First-principles data

Q: What does BEEF-vdW give for tetragonal Cu<sub>3</sub>Ba<sub>2</sub>O<sub>4</sub>Cl<sub>2</sub> (#139)?
A: The longitudinal speed of sound is 4.10 km/s, the transverse speed of sound is 2.18 km/s and the Debye temperature is 249 K.

Task: estimate the r2SCAN+rVV10 result for amorphous Si50La21B19P10 oxide (remark: a learned potential made the glass).
Answer: longitudinal speed of sound 4.42 km/s and transverse speed of sound 2.53 km/s

Q: What does AM05 give for L12 Rh<sub>3</sub>Zr?
A: The longitudinal speed of sound is 6.04 km/s, the transverse speed of sound is 3.37 km/s and the Debye temperature is 452 K.
In the lab, it shows a Debye temperature of 436 K (calorimetric).

Task: estimate the r2SCAN+D3 result for fcc lead.
Answer: longitudinal speed of sound 2.36 km/s, transverse speed of sound 1.02 km/s and Debye temperature 107 K
Experimentally, it has a longitudinal speed of sound of 2.16 km/s (polycrystal, 295 K), a transverse speed of sound of 0.7 km/s (isotropic) and a Debye temperature of 105 K (fcc).

Q: What does r2SCAN+rVV10 give for amorphous Si<sub>0.61</sub>Al<sub>0.15</sub>Zr<sub>0.13</sub>B<sub>0.11</sub>O<sub>0.84</sub>N<sub>0.69</sub> (remark: a learned potential made the glass)?
A: The longitudinal speed of sound is 7.43 km/s and the transverse speed of sound is 4.16 km/s.

Task: estimate the r2SCAN+rVV10 result for amorphous B<sub>2</sub>O<sub>3</sub>-SiO<sub>2</sub>-CaO-Al<sub>2</sub>O<sub>3</sub> (34.2 mol% CaO, 20.9 mol% B<sub>2</sub>O<sub>3</sub> and 5.7 mol% Al<sub>2</sub>O<sub>3</sub>, balance SiO<sub>2</sub>) (remark: a learned potential made the glass).
Answer: longitudinal speed of sound 5.63 km/s and transverse speed of sound 3.16 km/s